Values from experiment

Q: What unit cell volume has been measured for TlLuS2 (alpha-NaFeO2 type, R-3m, hexagonal axes, 12 atoms per cell)?
A: 309.9 Å³.

Task: give the experimental result for Rb2Se (cubic, Fm-3m, Z = 4).
Answer: unit cell volume 513.9 Å³

Q: What unit cell volume has been measured for CoNb4Se8 (2x2 ordered Co-intercalated 2H-NbSe2, P63/mmc, 26 atoms per cell, 200 K, single crystal neutron diffraction)?
A: 509.5 Å³.

Q: What unit cell volume has been measured for Co3Ta (α, Cu3Au type, Pm-3m, 4 atoms per cell, metastable phase, X-ray diffraction)?
A: 48.51 Å³.

Task: give the experimental result for LiOsO3 (R-3c, hexagonal axes, Z = 6, 300 K, neutron powder diffraction).
Answer: unit cell volume 293.4 Å³

Q: What unit cell volume has been measured for GaAu (Pnma, 8 atoms per cell, diffraction)?
A: 137.1 Å³.

Q: What unit cell volume has been measured for NaErS2 (R-3m, hexagonal axes, Z = 3, 293 K, diffraction)?
A: 265.3 Å³.

Task: give the experimental result for CsU2O4F5 (Cmcm, 96 atoms per cell, 293 K, diffraction).
Answer: unit cell volume 1782 Å³

Task: give the experimental result for EuFe2As2 (tetragonal ThCr2Si2 type, I4/mmm, 10 atoms per cell, powder, 300 K, x-ray diffraction).
Answer: unit cell volume 184.8 Å³

Task: give the experimental result for La3Co4Sn13 (Pm-3n, 40 atoms per cell, single crystal, 298 K, single-crystal X-ray diffraction).
Answer: unit cell volume 896.7 Å³

Task: give the experimental result for BaMgGe (anti-PbFCl type, P4/nmm, 6 atoms per cell).
Answer: unit cell volume 170.5 Å³

Q: What unit cell volume has been measured for RbInMo2O8 (P-3m1, 12 atoms per cell, diffraction)?
A: 223.4 Å³.

Task: give the experimental result for NaZn4Sb3 (P63/mmc, 16 atoms per cell, 295 K, diffraction).
Answer: unit cell volume 399 Å³

Task: give the experimental result for NbC (NaCl type, Fm-3m, Z = 4, 293 K).
Answer: unit cell volume 89.26 Å³

Q: What unit cell volume has been measured for NpCl4 (ThCl4 type, body-centred tetragonal, I41/amd, Z = 4, X-ray diffraction)?
A: 507.7 Å³.

Task: give the experimental result for Sb (A7, R-3m, hexagonal axes, 6 atoms per cell).
Answer: unit cell volume 179.8 Å³

Q: What unit cell volume has been measured for SrNb8O14 (Pbam, 46 atoms per cell, diffraction)?
A: 567.8 Å³.

Task: give the experimental result for ZnCdC4Se4N4 (I-4, Z = 2, 291 K, diffraction).
Answer: unit cell volume 594.6 Å³

Task: give the experimental result for GdInRh (P-62m, Z = 3, diffraction).
Answer: unit cell volume 191.6 Å³

Task: give the experimental result for NdTa7O19 (P-6c2, Z = 2).
Answer: unit cell volume 668.7 Å³

Task: give the experimental result for MgF2 (C4 (rutile) type, P42/mnm, 6 atoms per cell).
Answer: unit cell volume 66.38 Å³

Task: give the experimental result for Sr2VO4 (K2NiF4 type, I4/mmm, 14 atoms per cell, 200 K, neutron powder diffraction).
Answer: unit cell volume 185 Å³

Task: give the experimental result for Mg3Ru2 (P4132, Z = 4, diffraction).
Answer: unit cell volume 332.7 Å³

Task: give the experimental result for CaSn(BO3)2 (nordenskiöldine, dolomite type, R-3, hexagonal axes, 30 atoms per cell, X-ray powder diffraction).
Answer: unit cell volume 326.5 Å³

Task: give the experimental result for NH4H2PO4 (I-42d, 48 atoms per cell, 298 K).
Answer: unit cell volume 424.7 Å³

Q: What unit cell volume has been measured for C4H4BrO (P21/c, Z = 4, 298 K, diffraction)?
A: 485.6 Å³.

Q: What unit cell volume has been measured for FeS (P63/mmc, Z = 2, diffraction)?
A: 58.99 Å³.

Task: give the experimental result for Sn2SbS2I3 (Cmcm, 32 atoms per cell, powder X-ray diffraction).
Answer: unit cell volume 989.7 Å³

Q: What unit cell volume has been measured for Cs (bcc, Im-3m, 2 atoms per cell, 0 K)?
A: 220.9 Å³.

Q: What unit cell volume has been measured for Li3P (DO18, P63/mmc, 8 atoms per cell)?
A: 120 Å³.

Q: What unit cell volume has been measured for Ni3P (Cr3P type, I-4, 32 atoms per cell)?
A: 349.3 Å³.

Task: give the experimental result for KBr (rock salt, Fm-3m, Z = 4).
Answer: unit cell volume 287.4 Å³